[DFT-r2SCAN] thortveitite-type Mg2P2O7 (remark: without LO-TO splitting): highest zone-center phonon = 1142 cm⁻¹
[DFT-HSE06] LiSi2N3 in Cmc21: magnetic moment = 0.00 μB per atom
[DFT-HSE06] gallium arsenide (110)/silicon(110) interface, coincidence cell 3 (remark: this method missed its lab check): valence offset (film less substrate) = 0.01 eV, conduction offset (film less substrate) = 0.22 eV; vs experiment: the interface of Si with GaAs: valence band offset 0.05 eV (in size, GaAs layer deposited on Si, strain state unknown), conduction band offset 0.19 eV (in size, (110) face, amorphous Si on GaAs(110), photoemission)
[DFT-HSE06] W2TiCN2 in #156: bulk modulus = 360 GPa
[DFT-r2SCAN] Ti2AgS4 in #12: formation energy = -1.27 eV per atom
[DFT-r2SCAN] Al2GaAgSr in #44: absorption of a small sphere in water (400 to 700 nm) = 14 μm²/μm³, absorption of a small sphere in water (700 to 1350 nm) = 8.1 μm²/μm³
[DFT-r2SCAN] ScAgSi2O6 in #15: bulk over shear modulus = 2.17, longitudinal sound speed = 6.79 km/s, transverse sound speed = 3.63 km/s, mean sound speed = 4.05 km/s, Debye temperature = 532 K, minimum lattice thermal conductivity = 1.5 W/(m K)
[DFT-r2SCAN] Pd2LuSi2 in #139: mean Bader basin volume (Lu) = 14.7 Å³, mean Bader basin volume (Pd) = 18.5 Å³, mean Bader basin volume (Si) = 15.4 Å³
[DFT-r2SCAN] Zn3Dy in #62: width of hyperbolic range = 0.00 eV, mean interband ε2 from 800 to 2500 nm = 39
[DFT-r2SCAN] Pd3NdS4 in #223: mean Bader charge (Nd) = 1.99 e, mean Bader charge (Pd) = 0.30 e, mean Bader charge (S) = -0.72 e
[PBEsol+DMFT] AuPt6Fe in #123: largest lasting moment of a d shell in the paramagnet = 2.901 μB, largest instantaneous moment of a d shell = 3.046 μB
[DD-PBE0] B8 BaO, under 4 GPa: calculated smallest direct gap = 4.249 eV; vs experiment: BaO (NaCl type, Fm-3m) at ambient pressure: smallest direct gap 3.98 eV (single crystal, 2 K, direct gap at X point)
[PBEsol+SOC] EuLaPo2 in #123, [001], [100] shear strain component = +1.5%: magnetic moment = 1.75 μB per atom
[DFT-r2SCAN] Zn6Pd5Mg in #71: width of hyperbolic range = 0.00 eV, mean interband ε2 from 800 to 2500 nm = 31
[DFT-r2SCAN] V5WRu2 in I4/mmm: reflectance (450 nm) = 59 %, reflectance (550 nm) = 59 %, reflectance (633 nm) = 56 %, reflectance (650 nm) = 56 %
[r2SCAN+rVV10] PmSCl in #14: quadrupole coupling size (Cl) = 9.60 MHz, highest NQR line (Cl) = 5.27 MHz
[PET-OMAD-S (machine-learned potential)] InCuHf in #71 (remark: doubtful: the cell is unstable against strain in DFT): shear modulus (Hill average) = 33.12 GPa, Young's modulus (Hill average) = 90.24 GPa, Poisson's ratio (Hill average) = 0.362, longitudinal speed of sound in a polycrystal = 3.722 km/s, transverse speed of sound in a polycrystal = 1.730 km/s, elastic Debye temperature = 221.9 K
[DFT-r2SCAN] NiMgO2 in #123, (001) slab: surface energy = 1.16 J/m²
[r2SCAN+rVV10 shifted to the HSE06 gap] RaNa4Sb2 in #166: calculated onset above band gap = 0.04 eV, onset of direct absorption at 10 per μm = 2.08 eV, direct absorption at 589 nm = 12 per μm, efficiency of an ideal solar cell 0.5 μm thick by direct absorption = 31.1 %
[DFT-HSE06] BiNa2SbTe4 in #10, neutral bismuth vacancy, 32-atom supercell, referenced to the pure elements (remark: doubtful: it includes the strain energy of another functional's geometry): formation energy = 3.50 eV
[r2SCAN+rVV10] tetragonal barium titanate (100)/InGaAs2(100) [zincblende (110)] interface: work of separation = 0.69 J/m², shortest distance across = 2.26 Å, interface dipole = -0.08 eV
[r2SCAN+U] VTaO4 in #109, (100) slab, O termination above TaVO2: surface energy = 1.09 J/m²
[DFT-r2SCAN] AgCu4As3O12 in #15, temperature: 300 K: cubic forces at classical thermal displacements percent of harmonic = 17, four phonon percent of heat carrying phonons scattering = 15, tunnelling percent of conductivity = 37
[DFT (LDA)] PdCo in #166: density of states within about 0.2 eV of the Fermi level = 1.109 states/eV per atom, mean Fermi velocity = 3.539 10⁵ m/s, spin polarisation near the Fermi level = -72.93 %, largest spin moment on one atom = 1.847 μB, magnetocrystalline anisotropy (positive for an easy axis) = 0.140 meV/atom, magnetocrystalline anisotropy per volume (positive for an easy axis) = 1.761 MJ/m³; vs experiment: PdCo (alloy, Fm-3m): ordered moment 2 μB (for Co, neutron diffuse scattering)
[r2SCAN, against HSE06's band edges] Ga4Na3KO8 in #81, zinc at the gallium position: defect's acceptor level, above the valence-band top = 2.08 eV, defect's deepest level, from the nearer band edge = 2.08 eV
[the Boltzmann equation for a metal (r2SCAN, scaled by Ziman's formula, with PBEsol's spin-orbit correction)] W3B in #63: phonon-limited resistivity at 77 K by Ziman's formula in r2SCAN, with any correction for spin-orbit coupling = 9.70 μΩ cm
[DFT-HSE06] amorphous MgAl2O4, B on Al's site (remark: this method missed its lab check; a learned potential made the glass; only 2 of 6 sites gave a value): standard deviation over sites of the vertical level above valence band (charge +1 to 0) = 0.21 eV
[r2SCAN+U] NbSn2MnO8 in #65, (010) slab, 2 O termination above MnSn2NbO4: moment within spheres of topmost atoms (Mn) = 3.55 μB
[r2SCAN+rVV10] PtPdBaSb2 in #139: reflectance (450 nm) = 43 %, reflectance (550 nm) = 47 %, reflectance (633 nm) = 44 %, reflectance (650 nm) = 44 %
[r2SCAN+rVV10] boron carbide (010)/lutetium nitride (100) interface: work of separation = 2.57 J/m², shortest distance across = 1.38 Å, interface dipole = 1.90 eV
[r2SCAN+SOC] Ba2IBrF2 in P4mm: valence spin splitting = 0.00 meV, conduction spin splitting = 0.00 meV
[DFT (LDA)] HfSiC2 in Pmc21, (010) surface, 12.4 Å film: calculated band gap = 0.19 eV